Calculated properties

TASK predicts that Ca2Sb2O7 [C2/m] has a mean electron effective mass of 0.62 electron masses.
r²SCAN gives Y2IrPd3Ga4 [P-4m2] an electrons per atom (filled shells, Ga 4s) of 1.1, a band centre from the Fermi level (filled shells, Ga 4s) of -6.96 eV, an electrons per atom (filled shells, Ga 4p) of 2.2 and a band centre from the Fermi level (filled shells, Ga 4p) of -3.16 eV.
r²SCAN+U gives CoYBa2O5 [No. 14] a bulk modulus of 87 GPa.
r²SCAN predicts that half-Heusler SnAuSc has a volume of 23 Å³ per atom. Experiment gives it a volume of 22.04 Å³/atom (diffraction).
PET-OMAD-S (machine-learned potential) predicts that HfFeGa5 [P4/mmm] (-2.4% uniaxial strain along [100]) has a lowest optical phonon at the zone centre (negative if imaginary) of 87.10 cm⁻¹.
r²SCAN predicts that Au8In2Ga [Immm] has a permittivity at 633 nm (ε1) of -14 and a permittivity at 633 nm (ε2) of 18.
r²SCAN predicts that Zn2BaO3 [No. 71] has a net magnetic moment of 0.0 μB per atom.
r²SCAN + SOC predicts that Ag5LaF8 [No. 119] (remark: The undoped crystal's own electrons and holes change the coefficient by 10 μV/K or more up to 10¹⁹ per cm³ at 900 K, and the second set's often at heavier doping and lower temperature too. Those values hang on the gap, and on giving electrons and holes the same relaxation time. r2SCAN usually makes a gap too narrow. HSE06 gives these bands a gap of 2.62 eV; The holes are so heavy that they may hop rather than move in bands, which the calculation assumes) has a undoped Seebeck coefficient (900 K) of -665 μV/K.
r²SCAN predicts that Sn2Au2Ba [No. 139] has a plasma frequency of 5.29 eV, a rms Fermi velocity of 8.76 ×10⁵ m/s, a resistivity times mean free path of 15.8 ×10⁻¹⁶ Ω m², a lowest plasma frequency of 5.21 eV, a highest plasma frequency of 5.33 eV and a resistivity times mean free path along best axis of 15.3 ×10⁻¹⁶ Ω m².
r²SCAN predicts that Cr2BaS3 [No. 63] has a field gradient Vzz (Ba) of 4.15 ×10²¹ V/m², a field gradient's asymmetry (Ba) of 0.57, a quadrupole coupling size (Ba) of 23.7 MHz, a highest NQR line (Ba) of 12.5 MHz, a field gradient Vzz (Cr) of 2.47 ×10²¹ V/m² and a field gradient's asymmetry (Cr) of 0.47.
r²SCAN+rVV10 predicts that the (01-18) face of As2Te2Se [No. 166] (Te termination above As) has a filled surface states above valence top of 0.22 eV and a tensile surface stress averaged over directions of 0.1 N/m.
r²SCAN gives MnHoGe [No. 62] a plasma frequency of 1.94 eV, a rms Fermi velocity of 1.81 ×10⁵ m/s, a resistivity times mean free path of 25.2 ×10⁻¹⁶ Ω m², a lowest plasma frequency of 1.79 eV, a highest plasma frequency of 2.14 eV and a resistivity times mean free path along best axis of 20.2 ×10⁻¹⁶ Ω m².
r²SCAN predicts that the (100) face of PtRhMg2 [No. 225] (RhPt termination above 2 Mg and, on the other side, 2 Mg termination above RhPt) has a mean surface energy of 1.98 J/m² and a mean tensile surface stress averaged over directions of 0.7 N/m.
BEEF-vdW predicts that V2ZrBaO8 [No. 164] has a shear modulus (Hill average) of 28.55 GPa, a Young's modulus (Hill average) of 74.25 GPa, an elastic constant C11 of 122.3 GPa, an elastic constant C12 of 59.73 GPa and an elastic constant C13 of 32.40 GPa.
r²SCAN + SOC predicts that Pd3Ni2Ti [No. 65] has a spin magnetisation of 0.13 T.
PBEsol predicts that the (110) face of RuV2Ti [No. 216] (slab thickness = 6.4 Å) has a surface energy of 2.8 J/m².
DD-RSH-CAM predicts that interstitial W in Si2(CN2)N2 [Aea2] has a zero phonon line (electron capture at charge +1) of 4.38 eV, a relaxation energy (electron capture at charge +1) of 1.20 eV, a mean phonon energy (electron capture at charge +1) of 72 meV, a lower bound on the Huang Rhys factor (electron capture at charge +1) of 16.6, a classical barrier to nonradiative capture (electron capture at charge +1) of 2.12 eV and an emission peak if radiative (electron capture at charge +1) of 3.19 eV.
r²SCAN gives AlRhSc [No. 74] a states at the Fermi level of 0.63 per eV per atom.
Boltzmann equation in r²SCAN predicts that CsSmO2 [P63/mmc] has a share of the lattice thermal conductivity that is tunnelling between modes at 300 K by the Boltzmann equation in r2SCAN of 2.64 %, a ratio of the best direction's lattice thermal conductivity to the worst's at 300 K by the Boltzmann equation in r2SCAN of 1.71, a lattice thermal conductivity in its worst direction at 300 K by the Boltzmann equation in r2SCAN of 4.11 W/(m K), a mean width of the phonons, as a share of their frequency, at 300 K by the Boltzmann equation in r2SCAN of 2.48 % and a mean lattice thermal conductivity in r2SCAN at 300 K of 6.07 W/(m K).
r²SCAN gives Al5Pt4La2 [No. 69] an interband ε2 (0.5 eV) of 75, an interband ε2 (0.75 eV) of 47, an interband ε2 (1 eV) of 33, an interband ε2 (1.25 eV) of 21, an interband ε2 (1.5 eV) of 18 and an interband ε2 (2 eV) of 18.
r²SCAN predicts that the (001) face of AlInZn2La [No. 119] (a half-occupied layer of Zn termination above La and, on the other side, a half-occupied layer of Zn termination above InAl) has a mean surface energy of 1.49 J/m² and a mean tensile surface stress averaged over directions of 0.9 N/m.
r²SCAN with HSE06 band edges predicts that P vacancy in SrCa4P8 [C2/m] (site 4i at 0.45 0 0.34) has a transition level above valence band (+1/0) of 1.84 eV and a transition level below conduction band (+1/0) of 0.03 eV.
Boltzmann equation in PET-MAD, on a structure that the potential relaxed and DFT didn't predicts that RbCu2TaTe4 [Ama2] (temperature: 300) has a mean lattice thermal conductivity at 300 K by the Boltzmann equation in a learned potential of 0.35 W/(m K), a lattice thermal conductivity in its best direction at 300 K by the Boltzmann equation in a learned potential of 0.59 W/(m K), a lattice thermal conductivity in its worst direction at 300 K by the Boltzmann equation in a learned potential of 0.19 W/(m K), a ratio of the best direction's lattice thermal conductivity to the worst's at 300 K by the Boltzmann equation in a learned potential of 3.12, a mean lattice thermal conductivity with one isotope of each element at 300 K by the Boltzmann equation in a learned potential of 0.35 W/(m K) and a mean width of the phonons, as a share of their frequency, at 300 K by the Boltzmann equation in a learned potential of 5.47 %.
r²SCAN predicts that Cu4AgPt3 [No. 25] (under uniaxial strain of -1% in the [010] direction) has a lattice constant a of 2.726 Å, a lattice constant b of 7.461 Å, a lattice constant c of 5.405 Å, a density of 14.31 g/cm³, a mean distance to the nearest neighbour of 2.581 Å and a shortest distance from Cu to its first shell of neighbours of 2.560 Å.
r²SCAN+rVV10 shifted to the HSE06 gap gives YNaRb2Br6 [No. 14] an onset of direct absorption at 1 per μm of 5.81 eV, a computed onset above band gap of 0.07 eV, an onset of direct absorption at 10 per μm of 5.89 eV, a direct absorption at 589 nm of 0.00 per μm and an efficiency of an ideal solar cell 0.5 μm thick by direct absorption of 0.0 %.
r²SCAN with HSE06 band edges predicts that a Li monovacancy in LiC2O2 [No. 12] (under the most favorable growth conditions for the defect) (remark: further charges may be stable) has a formation energy with Fermi level at valence band top (charge -1) of 2.49 eV.
HSE06 predicts that a substitutionally disordered alloy of (In0.104Al0.896)2O3 [No. 167] has a computed band gap of 6.5 eV.
r²SCAN+rVV10 predicts that RuLiCs2Cl6 [No. 164] (temperature: 300 K) has a median free path (heat carriers) of 11 nm, a median speed (heat carriers) of 1.7 km/s and a median lifetime (heat carriers) of 6.0 ps.
r²SCAN predicts that RuCoScSi2 [No. 119] has a states at the Fermi level of 0.37 per eV per atom.
HSE06 gives Cu2SeS [No. 115] a computed band gap of 0.0 eV.
r²SCAN+D4 gives V3FeS4Cl4 [No. 9] a computed band gap of 0.2 eV.
r²SCAN predicts that Al2PtNiZr8 [No. 89] has a formation energy of -0.5 eV per atom.